{"formula": "TaMo", "sg": "P4/nmm", "case": "2 + 2 superlattice", "xc": "PBEsol", "phonon-limited resistivity at 300 K [μΩ cm]": 5.1}
{"formula": "KIr2Ge2", "sg": "I4/mmm", "xc": "r2SCAN", "energy of formation [eV/atom]": -0.35}
{"formula": "MgZnSe2", "sg": "No. 166", "xc": "LDA", "calculated smallest direct gap [eV]": 0.520}
{"formula": "NaLiHgS2", "sg": "P3m1", "xc": "r2SCAN", "energy of formation [eV/atom]": -0.96}
{"formula": "InSb", "sg": "Cmcm", "observed": "InSb (sphalerite, F-43m): band gap 0.18 eV (at Γ)", "xc": "r2SCAN", "calculated band gap [eV]": 0.00}
{"formula": "Cd2STe", "sg": "P-4m2", "xc": "LDA", "calculated smallest direct gap [eV]": 0.291}
{"formula": "K2Ag2GeSe4", "sg": "No. 15", "xc": "r2SCAN", "energy of formation [eV/atom]": -0.73}
{"formula": "Fe2IrSi", "sg": "No. 129", "xc": "r2SCAN", "energy above competing phases [meV/atom]": -22, "states at Fermi level [per eV per atom]": 0.25}
{"formula": "AlBNAs", "sg": "No. 160", "case": "-3% (0001) biaxial strain", "xc": "PBEsol", "elastic constant C44 [GPa]": 58.06, "energy relative to the unstrained cell [meV/atom]": 28.88, "mean in-plane stress, positive in tension [GPa]": -12.48, "Poisson's ratio (Hill average)": 0.282, "longitudinal speed of sound in a polycrystal [km/s]": 8.287, "transverse speed of sound in a polycrystal [km/s]": 4.564}
{"formula": "RhOsO4", "sg": "No. 65", "xc": "r2SCAN", "energy of formation [eV/atom]": -1.11}
{"formula": "ZrTiN", "sg": "No. 65", "xc": "r2SCAN", "net moment [μB/atom]": 0.00}
{"formula": "B3 zinc monoxide", "case": "10 GPa", "observed": "ZnO (P63mc) at ambient pressure: volume 11.90 Å³/atom (293 K, diffraction)", "xc": "PET-OMat-S+D3(BJ) (machine-learned potential)", "volume [Å³/atom]": 11.4}